DFT results

orthorhombic B4 Ti1 V2 in Immm; DFT-r2SCAN; states at the Fermi level per eV per atom of its element (Ti 3d) 0.20; states at the Fermi level per eV per atom of its element (V 3d) 0.42; states at the Fermi level per eV per atom of its element (B 2p) 0.035
monoclinic C8H7N3O3 in Cc; DFT-HSE06; computed least direct gap 2.75 eV; computed band gap with spin-orbit coupling 2.72 eV
tetragonal Au1 Ni1 Zn1 in I4mm; DFT-r2SCAN; nearest neighbours (Ni–Zn) 2.47 Å; nearest neighbours (Ni–Au) 2.69 Å
AgCuGa2Se4 in I-4, interstitial Se, in the growth that favours it most; r2SCAN with HSE06 band edges; formation energy with Fermi level at valence band top (charge +2) 1.75 eV; formation energy with Fermi level at valence band top (charge +1) 1.52 eV; formation energy with Fermi level at valence band top (charge 0) 1.79 eV; formation energy with Fermi level at valence band top (charge -1) 3.98 eV
calcite CaCO3; r2SCAN+rVV10; density 2.75 g/cm³; energy above competing phases 9 meV/atom; cohesive energy 6.17 eV/atom; vs experiment: density 2.7 g/cm³ (298 K), cohesive energy 2849.3 kJ/mol (298 K, standard enthalpy of atomisation)
tetragonal Mo1 O5 Si1 in P4/n; r2SCAN+rVV10; net magnetic moment 0.00 μB/atom
Fe3Ga in Pm-3n; DFT-r2SCAN; log moment slope with log volume 0.59; hydrostatic bulk modulus 155 GPa
TbCu2Al in Fm-3m; DFT-r2SCAN (remark: 4f levels left out); computed band gap 0.00 eV
cubic Er4 In1 Rh1 in F-43m; DFT-r2SCAN; plasma frequency 1.10 eV; rms Fermi velocity 1.86 ×10⁵ m/s; resistivity times mean free path 81.6 ×10⁻¹⁶ Ω m²
orthorhombic Co1 Fe6 Ir1 in Cmmm; DFT-r2SCAN; mean Bader basin volume (Fe) 11.1 Å³; mean Bader basin volume (Co) 11.9 Å³; mean Bader basin volume (Ir) 18.5 Å³
tetragonal Al2 Mn1 Rh1 in I4/mmm, double counting: fixed, bands: r2scan, kelvin: 600; r2SCAN+DMFT at 600 K with a fixed double counting, paramagnetic; paramagnet's gap by DMFT 0.0 eV; paramagnet's largest lasting local moment along one axis by DMFT 1.96 μB; largest instantaneous local moment along one axis by DMFT 2.48 μB
cubic Ag3 La1 O12 Ti4 in Im-3; DFT-r2SCAN; interband ε2 (0.5 eV) 0.01; interband ε2 (0.75 eV) 0.00; interband ε2 (1 eV) 0.13; interband ε2 (1.25 eV) 1.2; interband ε2 (1.5 eV) 1.9; interband ε2 (2 eV) 5.3
orthorhombic Fe1 O6 Sc3 in Ibca; r2SCAN+U; largest atomic moment 3.99 μB; magnetisation 0.00 T; lead of parallel spins over the best other order -8 meV per magnetic atom
orthorhombic O2 Te1 in Ima2; DFT-r2SCAN; computed band gap 3.22 eV; vs experiment: O2 Te1 (P41212): band gap 3.58 eV (powder, 295 K, diffuse reflectance)
tetragonal Np1 O6 Sc1 Zr1 in P42nm; DFT-r2SCAN; energy above hull 55 meV/atom; cohesive energy 7.02 eV/atom; density 6.52 g/cm³; formation energy with spin-orbit coupling -3.569 eV/atom
monoclinic Br5 F1 K6 in C2/m; r2SCAN+rVV10; energy above hull 46 meV/atom; cohesive energy 3.25 eV/atom; density 2.83 g/cm³
orthorhombic Ba1 Pd1 S2 in Cmcm; r2SCAN+SOC (remark: The undoped crystal's own electrons and holes change the coefficient by 10 μV/K or more up to 10¹⁸ per cm³ at 300 K, up to 10¹⁹ at 600 K and up to 10²⁰ at 900 K, and the second set's often at heavier doping and lower temperature too. Those values, of which some even have their sign reversed, hang on the gap, and on giving electrons and holes the same relaxation time. r2SCAN usually makes a gap too narrow. HSE06 gives these bands a gap of 1.19 eV); undoped conductivity over relaxation time (300 K) 0.0064 ×10¹⁸ per Ω m s; undoped conductivity over relaxation time (600 K) 0.37 ×10¹⁸ per Ω m s; undoped conductivity over relaxation time (900 K) 1.9 ×10¹⁸ per Ω m s
Zr2Cr3Mn in C2/m; DFT-r2SCAN; plasma frequency 2.81 eV; rms Fermi velocity 2.72 ×10⁵ m/s; resistivity times mean free path 18.0 ×10⁻¹⁶ Ω m²; lowest plasma frequency 2.49 eV; highest plasma frequency 2.98 eV; resistivity times mean free path along best axis 16.4 ×10⁻¹⁶ Ω m²
trigonal La9 N2 Sn3 in P-3m1; DFT-r2SCAN (remark: metallic, and in good metals electrons carry most of the heat); bulk over shear modulus 2.51; longitudinal sound speed 3.49 km/s; transverse sound speed 1.78 km/s; mean sound speed 1.99 km/s; Debye temperature 194 K; minimum lattice thermal conductivity 0.42 W/(m K)
triclinic N5 O1 P1 Si3 in P1; DFT-PBEsol; largest move of an atom round the self-trapped electron 0.000 Å
tetragonal Ga2 In1 Mg9 in P4/mmm; DFT-r2SCAN; interband ε2 (0.5 eV) 56; interband ε2 (0.75 eV) 31; interband ε2 (1 eV) 38; interband ε2 (1.25 eV) 53; interband ε2 (1.5 eV) 38; interband ε2 (2 eV) 17
rhombohedral Er2 Sb1 Se1 in R-3m; SevenNet-0 (machine-learned potential); volume 26.2 Å³/atom
P63mc CdSe(10-10) on Fdd2 Sr3P4(010); r2SCAN+rVV10 with HSE06 band edges; valence offset (film less substrate) -1.21 eV; conduction offset (film less substrate) -1.25 eV
SrCaAl4O8 in Imm2; DFT-HSE06; computed least direct gap 6.33 eV; computed band gap with spin-orbit coupling 6.04 eV
tetragonal Fe1 Ga2 S4 in P-42m, with the lattice vectors of FeGa2Se4; optB88-vdW; net magnetic moment 0.57 μB/atom
orthorhombic Ag1 Ca1 Rh1 in Imma; DFT-r2SCAN; field gradient Vzz (Ca) -0.59 ×10²¹ V/m²; field gradient's asymmetry (Ca) 0.79; quadrupole coupling size (Ca) 0.579 MHz; highest NQR line (Ca) 0.116 MHz; field gradient Vzz (Rh) -5.04 ×10²¹ V/m²; field gradient's asymmetry (Rh) 0.37
orthorhombic Ir1 La6 Zn5 in Cmmm; DFT-r2SCAN; resistivity times mean free path along worst axis 21.2 ×10⁻¹⁶ Ω m²
hexagonal Cu1 Ge3 La2 in P-6m2; DFT-r2SCAN; colour CIELAB (L*) 78; colour CIELAB (a*) 3; colour CIELAB (b*) 4; colour CIELAB (C*) 5
triclinic C34H26 in P-1; r2SCAN+rVV10; hole mass (at 16° from [110]) 0.44 m_e; hole mass (at 8° from [1−10]) 3.0 m_e
lithium niobate-structured LiNbO3 (11−20) with a Sc (0001) overlayer; r2SCAN+rVV10 with HSE06 band edges; electron barrier 0.61 eV
orthorhombic Mo1 O4 P1 in Cmcm; r2SCAN+U; rms displacement at 298 K (O, a) 0.081 Å; rms displacement at 298 K (O, b) 0.081 Å; rms displacement at 298 K (O, c) 0.079 Å
tetragonal Ag1 Ge1 Se1 Te1 in P4mm; r2SCAN+rVV10; permittivity at 633 nm (ε1) 7.8; permittivity at 633 nm (ε2) 5.7